First-principles data

- Rb4OBr2 in I4/mmm: DD-RSH-CAM computed E_g^dir 3.631 eV
- Cs6TlMnO6 in P21/m: DFT (r2SCAN) density 5.00 g/cm^3, energy above the lowest-energy combination of other phases 18 meV atom⁻¹, energy of cohesion 3.43 eV atom⁻¹
- Y2RuRhGa in Imm2, recoil-free γ-ray resonance absorption by ruthenium-99: DFT (r2SCAN) Ru isomer shift relative to Ru metal -0.05 mm/s, electric quadrupole interaction parameter eQV_zz for ruthenium -1.10 mm/s, electric field gradient (EFG) V_zz at ruthenium nuclei -14.2 ×10²¹ V/m², EFG asymmetry parameter η at the Ru site 0.50
- MnRhIr2 in I-4m2: r²SCAN + spin-orbit coupling orbital magnetic moment of manganese with spins along c 0.047 μB, Mn orbital magnetic moment (spin quantization axis along a) 0.054 μB
- chalcopyrite Ga2AsP in I-42d, C at the P position: r²SCAN with HSE06 band edges acceptor ionization energy (0/-1) 0.04 eV, (0/-1) thermodynamic transition level below the conduction band edge 2.02 eV
- C10H13ClN2O4 in P21: r²SCAN+rVV10 mean Bader basin volume V_Bader of C 9.2 Å3, mean Bader basin volume V_Bader of H 5.3 Å3, mean Bader basin volume V_Bader of O 16.4 Å3, mean Bader basin volume V_Bader of N 9.7 Å3, mean Bader basin volume V_Bader of Cl 34.1 Å3
- 2H-WSe2 in P63/mmc: optB86b-vdW computed band gap E_g 1.07 eV; vs experiment: band gap = 1.3 eV (2H, time-resolved ARPES)
- RuRh3Co2Al6 in P4/mmm, neutral Co vacancy, 48-atom supercell, elemental reference states: PET-OMat-S (machine-learned potential) E_form 1.41 eV
- Ca4SbAsO in I4mm: HSE06 + spin-orbit coupling intrinsic S at 900 K -246 uV/K
- InGaZrBr6 in P-31c: r²SCAN+rVV10 shifted to the HSE06 gap refractive index in the long-wavelength limit 2.27, electronic part of the relative permittivity (ε_el) 5.14, RI at 589 nm 2.62, long-wavelength birefringence 0.166, double refraction for 589 nm light 0.377, energy at which direct absorption first reaches 1 per micrometre 2.34 eV
- CaLa2Ga3 in P4/mmm, under uniaxial strain of -2.4% in the [001] direction: DFT (LDA) near-Fermi-level density of states (DOS, window half-width ≈ 0.2 eV) 0.762 states/eV per atom
- CaAl2P2 in P63/mmc: DFT (r2SCAN) convex hull distance ΔE_hull 25 meV atom⁻¹, energy of cohesion 4.10 eV atom⁻¹, density 2.43 g/cm^3
- TiSn2C3 in P63mc: DFT-PBEsol lowest zone-centre optic mode frequency (negative when imaginary) 43.24 cm^-1, average high-frequency dielectric constant 11.70, lattice thermal conductivity at 300 K, averaged over x, y and z 71.16 W m-1 K-1, lattice thermal conductivity perpendicular to the c axis at 300 K 89.05 W m-1 K-1, c-axis lattice thermal conductivity at 300 K 35.36 W m-1 K-1, directionally averaged lattice thermal conductivity at 300 K without isotope scattering 92.98 W m-1 K-1
- Zr2AsTe2 in R-3m: r²SCAN+rVV10 elastic constant C11 121 GPa, elastic constant C12 31.2 GPa, elastic constant C13 17.5 GPa, elastic constant C33 51.6 GPa, elastic constant C44 18.9 GPa, elastic constant C14 -7.1 GPa
- LuRhH6 in R-3m: DFT (r2SCAN) formation energy -0.40 eV atom⁻¹
- AgGaSeS in Cc: DFT (r2SCAN) density-of-states mass of conduction electrons 0.15 mₑ, N_c at 300 K 1.4e+18 cm⁻³, energy separation to the next conduction band 1.64 eV, effective mass of a hole (m*_h) 0.67 mₑ, density-of-states mass m_d* for holes 0.84 mₑ, valence band effective density of states N_v at 300 K 1.9e+19 cm⁻³
- Pr5Ta2O12 in C2/m: DFT (r2SCAN) (remark: 4f levels left out) convex hull distance ΔE_hull 22 meV atom⁻¹, density 7.21 g/cm^3, net magnetic moment excluding 4f moments 0.00 μB per formula unit, formation energy E_f calculated with spin–orbit coupling (SOC) -3.465 eV atom⁻¹
- Bi5SbWO12 in P1, +4.5% equibiaxial strain in (010), other strain components zero: DFT-PBEsol strain energy 25.98 meV atom⁻¹, mean biaxial stress (tension positive) 4.919 GPa
- Na2LaScSeS3 in Pm, +2% equibiaxial strain in (010), other strain components zero: DFT (r2SCAN) lowest zone-centre optic mode frequency (negative when imaginary) 58.41 cm^-1, average high-frequency dielectric constant 5.201, zero-frequency electronic refractive index (directional average) 2.281
- perovskite CdTiO3 in Pnma, uniaxially strained by +1.6% along [001], zero transverse strain: DFT (r2SCAN) computed E_g^dir 2.577 eV; vs experiment: unstrained CdTiO3 (Pnma): band gap = 2.8 eV (powder, diffuse reflectance)
- Ca2YAu3 in Cmcm: r²SCAN+rVV10 volume 24.2 Å³ per atom
- BiInO3 in P2/m: DD-RSH-CAM computed band gap E_g 3.24 eV
- Zr2AgIn in I4/mmm, neutral In vacancy, 32-site supercell: r²SCAN+SOC near-Fermi-level density of states (DOS, window half-width ≈ 0.4 eV) 0.952 states/eV per atom
- ZnGaCrO4 in Imma, for T = 300 K: r²SCAN+U 50% quantile of the κ_L-weighted phonon frequency distribution 69 cm^-1, 90% quantile of the κ_L-weighted phonon frequency distribution 172 cm^-1
- BN in F-43m: r²SCAN+rVV10 density 3.51 g/cm^3, energy above the lowest-energy combination of other phases 22 meV atom⁻¹, energy of cohesion 6.94 eV atom⁻¹; vs experiment: density = 3.48 g/cm³ (cubic, zincblende, theoretical density), cohesive energy = 309 kcal/mol (cubic, four-coordinate structure)
- LaYMo2N6 in Amm2, -2.25% biaxial strain in the (010) plane: HISS computed E_g^dir 2.065 eV
- ScHf3N5 in Cmcm: DFT (r2SCAN) formation energy -1.92 eV atom⁻¹
- C10H15N9Zn in P-1: r²SCAN+rVV10 convex hull distance ΔE_hull 258 meV atom⁻¹, energy of cohesion 4.47 eV atom⁻¹, density 1.67 g/cm^3
- Y6AgSe5 in C2/m: DFT (r2SCAN) partial DOS of Ag 4d states at E_F per eV and Ag atom 0.037, partial DOS of Y 4d states at E_F per eV and Y atom 0.59, partial DOS of Se 4p states at E_F per eV and Se atom 0.073
- Cd2Zn2TeSe3 in C2: GW (G0W0 from r²SCAN) computed band gap E_g 1.99 eV
- Rb3Ag4Br9 in R-3m: r²SCAN+rVV10 Drude plasma frequency 1.48 eV, √⟨v_F²⟩ 3.35 ×10⁵ m/s, resistivity–mean free path product (ρλ) 76.7 ×10⁻¹⁶ Ω m², ω_p,min 0.65 eV, ω_p,max 1.76 eV, ρ_0λ along the best axis 54.9 ×10⁻¹⁶ Ω m²
- Cs2RbNbSe3Te in Cm: vdW-DF3-opt2 electron effective mass 1.15 mₑ